First-principles data

At the DFT-r2SCAN level, O as an interstitial at the interface of C54-TiSi2(111) on Si(001) (0.56×10¹⁴ per cm²) (remark: an idealized interface; this method failed its lab check) shows a dopant segregation energy (interface minus Si bulk) of -0.70 eV, a segregation energy from bulk C54-TiSi2 of -2.35 eV and a ΔΦBn (doped − undoped) of 0.00 eV. In the lab, RbAgZnS2 (alloy, I4/mmm) shows a band gap of 2.05 eV (UV-vis diffuse reflectance). At the BEEF-vdW level, RbAgZnS2 in C2/c shows a computed minimum vertical band gap of 1.189 eV. According to r²SCAN shifted to the HSE06 gap, CsNa2Y2(BO3)(PO4)2 in Cmcm has a threshold energy for direct absorption of 1 per micrometer of 7.56 eV, a computed excess of the optical onset over the energy gap of 0.82 eV, a threshold energy for direct absorption of 10 per micrometer of 7.94 eV, a linear absorption coefficient (direct transitions, 589 nm) of 0.00 per μm and an ideal solar cell efficiency for a 0.5 μm thick absorber with direct absorption only of 0.0 %. According to r²SCAN+rVV10, BaAl2Se4 in Cccm has a C44 of 16.2 GPa, a C55 of 16.7 GPa and a C66 of 23.3 GPa.